Band gap, by material and method

TlInSe2 (I4/mcm). Calculations give 0.00 eV with revPBE+D3(BJ), 1.04 eV with r2SCAN meta-GGA, 0.16 eV with DFT-LDA, 0.74 eV with DFT (PBE), 0.83 eV with HSE06 hybrid DFT, 0.94 eV with GW (G₀W₀@PBE), 0.93 eV with HSE06+D3 and 0.80 eV with DD-RSH-CAM with spin-orbit coupling. In the lab it is 1.1 eV, 1.2 eV (indirect) and 1.21 eV (single crystal, indirect).

NaAu(IO3)4 (P1). Calculations give 3.60 eV with HSE06 hybrid DFT, 2.57 eV with r2SCAN meta-GGA, 4.50 eV with DD-r²SCANH with spin-orbit coupling and 2.17 eV with DFT (PBE). In the lab it is 2.6 eV.

Hg2GeSe4 (I-4). Calculations give 0.28 eV with DFT-LDA, 1.18 eV with mBJ, 1.35 eV with GW (G₀W₀@r²SCAN), 1.23 eV with G0W0 with spin-orbit coupling, 1.24 eV with HSE06 hybrid DFT, 1.29 eV with HSE06+D3, 0.32 eV with DFT (PBEsol) and 0.80 eV with r2SCAN meta-GGA. Measurements give 1.17 eV (low-temperature tetragonal).

K4Nb6O17 (Pna21). Calculations give 4.17 eV with r²SCANh, 3.31 eV with r²SCAN with spin-orbit coupling, on the r²SCAN structure, 2.88 eV with DFT (PBEsol), 2.83 eV with DFT (PBE), 2.92 eV with DFT-LDA, 3.30 eV with r2SCAN meta-GGA, 2.94 eV with HLE17, on the r²SCAN structure and 4.39 eV with HSE06 hybrid DFT. Experiment gives 3.4 eV (layered structure) and 3.5 eV (layered compound).

vacancy-ordered double perovskite Rb2TeBr6. Calculations give 2.42 eV with HSE06 hybrid DFT, 3.54 eV with DD-r²SCANH, 2.14 eV with r2SCAN meta-GGA, 2.05 eV with PBE+D3(BJ), 3.21 eV with GW (G₀W₀@PBE), 3.32 eV with PBE0, 2.05 eV with DFT (PBE) and 2.13 eV with BEEF-vdW. Measurements give 2.0 eV (optical gap, 300 K, diffuse reflectance).

triclinic CuWO4. Calculations give 1.27 eV with r2SCAN meta-GGA, 0.45 eV with optB88-vdW, 0.13 eV with DFT-LDA, 4.34 eV with PBE0, 0.37 eV with DFT (PBEsol), 1.21 eV with r²SCAN+D4, 0.75 eV with DFT (PBE) and 3.52 eV with HSE06 hybrid DFT. In the lab it is 2.3 eV and 2.25 eV.

Ti3SiC2 (P63/mmc). Calculations give 0.00 eV with PBEsol+DMFT, 0.00 eV with r2SCAN meta-GGA, 0.00 eV with DFT (PBEsol), 0.00 eV with r²SCAN+SOC, 0.00 eV with HSE03, 0.00 eV with DFT-LDA, 0.00 eV with DFT (PBE) and 0.00 eV with HSE06 hybrid DFT. Measurements give 0 eV (a metal, no gap).

Mn (P4132). Calculations give 0.00 eV with DFT-LDA, 0.00 eV with DFT (PBEsol), 0.00 eV with revPBE, 0.00 eV with DFT (PBE), 0.00 eV with rSCAN and 0.00 eV with r2SCAN meta-GGA. Experiment gives 0 eV (β, metallic, no gap).